crystal & space group & case & method & remark & result & experiment \\
\hline
SrAu2Al3 & C2/m & (001) surface, ending in Sr over Au & DFT (r2SCAN) & - & work function 2.63 eV & - \\
zinc-blende ZnSe & F-43m, #216 & Al atom occupying a Zn lattice site (AlZn) & r2SCAN with HSE06 band edges & - & transition level ε(+/0) measured from the VBM 2.40 eV; transition level ε(+/0) measured down from the CBM 0.02 eV & ZnSe (F-43m): defect level below the conduction band = 25.6 meV (for Al, donor), defect level below the conduction band = 0.0263 eV (for Al, donor) \\
Zr₃FeCo₈ & R3m, #160 & - & r2SCAN+SOC & - & spin-only magnetisation 0.92 T & - \\
Co2Te2ClBr & Pmm2 & - & r2SCAN+rVV10 & doubtful & average DOS within approximately ±0.2 eV of the Fermi level 0.309 states/eV per atom; spin polarisation near the Fermi level 4.10 % & - \\
Hf₂TaBi & P4/mmm, #123 & - & DFT (r2SCAN) & - & worst-axis resistivity scaling figure of merit ρ_0 × λ 16.7 ×10⁻¹⁶ Ω m² & - \\
zinc metatitanate (ZnTiO₃) & Cmc2₁, #36 & - & DFT (r2SCAN) & - & 11 component of the elastic stiffness tensor in Voigt notation 352 GPa; 12 component of the elastic stiffness tensor in Voigt notation 96.9 GPa; 13 component of the elastic stiffness tensor in Voigt notation 131 GPa; 22 component of the elastic stiffness tensor in Voigt notation 221 GPa; 23 component of the elastic stiffness tensor in Voigt notation 117 GPa; 33 component of the elastic stiffness tensor in Voigt notation 273 GPa & - \\
Ca₆CuN & C2/m, #12 & - & r2SCAN+rVV10 & - & absorptive part of the interband relative permittivity at 3 eV 3.8; absorptive part of the interband relative permittivity at 5 eV 2.3 & - \\
vanadium(III) oxide (V₂O₃) & P1, #1 & - & r2SCAN+U & - & E_hull 60 meV/atom; volumetric mass density 4.80 g/cm^3 & V2O3 (rhombohedral, R-3c): density = 4.82 g/cm³ \\
Ti4SnC2Sb & P-6m2 & - & DFT (r2SCAN) & - & average net Bader charge per Ti atom 1.50 e; average net Bader charge per Sn atom -0.88 e; average net Bader charge per C atom -2.11 e; average net Bader charge per Sb atom -0.92 e & - \\
Zn₀.₇₅Cd₀.₂₅S & P6₃mc, #186 & random solid solution & hybrid DFT (HSE06) & - & calculated SOC-corrected band gap 3.03 eV; calculated band gap bowing parameter 0.74 eV & Cd0.25Zn0.75S (alloy, P63mc): band gap = 3.2 eV (film, optical absorption) \\
CdIn2SnAs4 & I-42m & (101) surface, ending in Cd over As & r2SCAN+rVV10 & - & work function 4.05 eV & - \\
NbFe₂Pt₃ & P4/mmm, #123 & - & DFT (r2SCAN) & - & worst-axis resistivity scaling figure of merit ρ_0 × λ 55.7 ×10⁻¹⁶ Ω m² & - \\